DFT results

## monoclinic BaSr2PtO6 in P2_1/c, No. 14
HSE06 results
calculated E_g^dir: 0.99 eV

## LiBaYSe3 in Cmcm
HSE06 results
calculated E_g^dir: 2.48 eV

## triclinic C12H17BO4S in P-1, No. 2
HSE06 results
calculated E_g^dir: 4.45 eV
calculated band gap including spin-orbit coupling: 4.43 eV

## monoclinic C19H19NS in P2_1, No. 4
HSE06 results
calculated E_g^dir: 4.03 eV
calculated band gap including spin-orbit coupling: 3.95 eV

## monoclinic Na2SrOsCl8 in P2/m, No. 10
HSE06 results
calculated E_g^dir: 1.89 eV

## hexagonal SrBi4Si3O13 in P6_3, No. 173
HSE06 results
calculated E_g^dir: 5.06 eV

## triclinic RbSeS4 in P-1, No. 2
HSE06 results
calculated E_g^dir: 1.80 eV
calculated band gap including spin-orbit coupling: 1.76 eV

## triclinic C18H12CuIN6S2 in P-1, No. 2
r2SCAN+rVV10 results
calculated E_g^dir: 0.99 eV
calculated band gap including spin-orbit coupling: 0.95 eV

## monoclinic LaVF5 in C2/c, No. 15
HSE06 results
calculated E_g^dir: 3.40 eV

## triclinic Li2HgGa2Cl6 in P-1, No. 2
HSE06 results
calculated E_g^dir: 4.06 eV
calculated band gap including spin-orbit coupling: 3.86 eV
calculated spin-orbit-corrected direct band-gap energy: 4.04 eV

## triclinic CsNaFe9(PO4)6F2 in P-1, No. 2
HSE06 results
calculated E_g^dir: 3.46 eV

## LiNbO3-type zinc metastannate in R3c, No. 161
HSE06 results
calculated E_g^dir: 3.15 eV
experimental value: band gap 3.4 eV

## monoclinic Fe2(C2O4)(HPO4)2·4H2O in P2_1/c, No. 14
HSE06 results
calculated E_g^dir: 4.04 eV

## hexagonal W2SeS3 in P-6m2, No. 187
HSE06 results
calculated E_g^dir: 1.44 eV
calculated band gap including spin-orbit coupling: 1.14 eV
calculated spin-orbit-corrected direct band-gap energy: 1.14 eV

## monoclinic Cd4Te2SeS in Pm, No. 6
HSE06 results
calculated E_g^dir: 0.98 eV
calculated band gap including spin-orbit coupling: 0.69 eV

## orthorhombic lanthanum gallate
r2SCAN0 results
calculated E_g^dir: 6.91 eV
experimental value: band gap 4.4 eV (orthorhombic perovskite)

## orthorhombic K2TaNbO6 in Amm2, No. 38
HSE06 results
calculated E_g^dir: 3.88 eV
calculated band gap including spin-orbit coupling: 3.58 eV
mass density: 5.80 g cm⁻³
formation energy ΔE_cp relative to the most competing phases: 2 meV/atom
experimental value: KTa0.5Nb0.5O3 (alloy): band gap 3.6 eV

## monoclinic SmHfF7 in P2_1/c, No. 14
HSE06 results
remark: 4f levels left out
calculated E_g^dir: 9.42 eV

## half-Heusler HfCoBi
HSE06 results
calculated E_g^dir: 1.94 eV
calculated band gap including spin-orbit coupling: 1.19 eV
calculated spin-orbit-corrected direct band-gap energy: 1.94 eV

## C10H10O7 in P-1
HSE06 results
calculated E_g^dir: 4.70 eV
calculated band gap including spin-orbit coupling: 4.54 eV

## orthorhombic LiCaLaS3 in Pnma, No. 62
HSE06 results
calculated E_g^dir: 2.76 eV
calculated band gap including spin-orbit coupling: 2.75 eV

## trigonal ZnS2O6F2 in P-3, No. 147
HSE06 results
calculated E_g^dir: 8.06 eV

## Ba2RuTaO6 in Fm-3m
HSE06 results
calculated E_g^dir: 1.78 eV

## orthorhombic cadmium diphosphide (CdP2) in Pna2_1, No. 33
r²SCAN results
calculated E_g^dir: 1.92 eV
experimental value: CdP2 (P43212): band gap 2.02 eV (single crystal, 293 K)

## SmGdV2O8 in I-4m2
HSE06 results
remark: 4f levels left out
calculated E_g^dir: 4.48 eV

## monoclinic LaBiZnFeO6 in Pc, No. 7
HSE06 results
calculated E_g^dir: 1.21 eV
calculated band gap including spin-orbit coupling: 1.00 eV

## cubic Cs2NaVBr6 in Fm-3m, No. 225
HSE06 results
calculated E_g^dir: 2.66 eV

## monoclinic CrVS3 in P2_1/m, No. 11
r²SCAN results
calculated E_g^dir: 0.45 eV

## AgPbZnCl5 in C2/c
r2SCAN+rVV10 results
calculated E_g^dir: 3.98 eV
calculated band gap including spin-orbit coupling: 3.26 eV

## triclinic LiFeV(PO4)2F2 in P1, No. 1
HSE06 results
calculated E_g^dir: 3.12 eV

## monoclinic C14H16O8S in P2_1, No. 4
HSE06 results
calculated E_g^dir: 5.02 eV
calculated band gap including spin-orbit coupling: 5.02 eV

## triclinic Be4O3(SeO4) in P1, No. 1
HSE06 results
calculated E_g^dir: 5.33 eV
calculated band gap including spin-orbit coupling: 5.15 eV